According to a Pourbaix diagram (r²SCAN, with tabulated energies of ions and oxides), Mn2Rh3Al in Cmmm (pH: 7) has a driving force to decompose in water at pH 7 and 0 V of 0.69 eV per atom and a share of its atoms other than O and H that dissolve or leave as gas at pH 7 and 0 V of 33 %.